## ZrTaSi₂ (space group P2₁/m, no. 11)
DFT (r2SCAN) results
volume: 16 Å^3/atom

## hcp Zn (space group P6₃/mmc, no. 194)
PBE+D3 results
volume: 14 Å^3/atom
lab value: volume 15.21 Å³/atom (diffraction)

## TlBi₇Ga₁₆O₃₆ (space group Pm, no. 6)
r²SCANh results
volume: 13 Å^3/atom

## NaPuO(PO₄) (space group C2/c, no. 15)
r²SCAN+U results
volume: 14 Å^3/atom

## 1T-TaS₂
LDA+SOC results
volume: 18 Å^3/atom
lab value: TaS2 (Fmm2): volume 35.06 Å³/atom (diffraction)

## μ-Ta₇Co₆, +1% biaxial strain in the (0001) plane
EAM (force field) results
volume: 15 Å^3/atom

## Fe₇Co (space group P2/m, no. 10)
DFT (r2SCAN) results
volume: 12 Å^3/atom

## CuAl (space group R-3m, no. 166)
DFT-PBEsol results
volume: 13 Å^3/atom
lab value: CuAl (C2/m): volume 14.03 Å³/atom (diffraction)

## TaMo (space group I4/mmm, no. 139)
DFT-PBEsol results
volume: 16 Å^3/atom

## CsRbK₂ZnAs₂ (space group R3m, no. 160)
DFT (LDA) results
volume: 37 Å^3/atom

## AgInSn (space group F-43m, no. 216)
hybrid DFT (HSE06) results
volume: 26 Å^3/atom

## Eu₂CuH₆ (space group P-3m1, no. 164)
MACE-MPA-0 (machine-learned potential) results
volume: 10 Å^3/atom

## double perovskite Sr₂ZnMoO₆ (space group I4/m, no. 87)
SevenNet-0 (machine-learned potential) results
volume: 13 Å^3/atom
lab value: volume 12.46 Å³/atom (diffraction)

## LiTa₀.₇₅Nb₀.₂₅O₃ (space group R3c, no. 161), random-alloy phase
DFT (r2SCAN) results
volume: 11 Å^3/atom

## Nb₆TaMo (space group Cmcm, no. 63)
SG4 results
volume: 17 Å^3/atom

## ordered ZnTe₀.₇₅S₀.₂₅ (space group Amm2, no. 38)
hybrid DFT (HSE06) results
volume: 28 Å^3/atom

## BaLaTe2 (space group R-3m), +1% biaxial strain in the (0001) plane
HSEsol+SOC results
volume: 37 Å^3/atom

## RbTlCuCl₅ (space group C2/c, no. 15)
r²SCAN+U+rVV10 results
volume: 28 Å^3/atom

## NaBiIn₂Br₆ (space group P2₁/c, no. 14)
r²SCAN+rVV10 results
volume: 32 Å^3/atom

## LaNiIn₅ (space group P4/mmm, no. 123)
DFT (r2SCAN) results
volume: 24 Å^3/atom

## Bi₃SbS₃ (space group P2₁/m, no. 11)
DFT (r2SCAN) results
volume: 32 Å^3/atom

## RbKCo4Te4 (space group C2/m), spins alternating (110) planes
DFT (LDA) results
volume: 22 Å^3/atom

## NbIr5 (space group Cmmm)
DFT (r2SCAN) results
volume: 15 Å^3/atom

## CoGa₂Se₄ (space group I-42m, no. 121), +0.75% biaxial strain in the (001) plane
HISS results
volume: 24 Å^3/atom